Reported measurements

Experiments find that Ca (α, fcc, Fm-3m, 4 atoms per cell, electrolytic) has a cell volume of 172.8 Å³.

Experiment gives TbVO4 (I41/amd, Z = 4, powder) a cell volume of 325.9 Å³.

Experiment gives Sr2Si (Pnma, 12 atoms per cell, diffraction) a cell volume of 398.5 Å³.

Experiment gives PrSb2Pd (P4/nmm, Z = 2, diffraction) a cell volume of 196.7 Å³.

Experiments find that ThGeO4 (I41/a, 24 atoms per cell, powder diffraction refinement) has a cell volume of 304.6 Å³.

Experiment gives Be3Al2Si6O18 (beryl, P6/mcc, Z = 2, 298 K) a cell volume of 675.8 Å³.

Experiment gives Ni2MnGa (L2_1 Heusler, Fm-3m, Z = 4, approximate, above martensitic transformation temperature, neutron diffraction) a cell volume of 197.1 Å³.

Experiment gives C4H6O7N4 (P-1, Z = 2, 100 K, diffraction) a cell volume of 401.8 Å³.